We ran a Pourbaix diagram (r2SCAN+rVV10, with tabulated energies of ions and oxides) on TaMnO4 in P-1, #2 and found that its maximum percentage of non-O, non-H atoms lost to dissolution or gas evolution at pH 0 from 1.23 to 1.8 V is 50 %, its volume of oxygen-bearing solid products relative to the original volume at the maximum Pourbaix decomposition energy (pH 0, 1.23 to 1.8 V) is 0.6 and its maximum Pourbaix decomposition energy at pH 0 from 1.23 to 1.8 V is 0.24 eV/atom.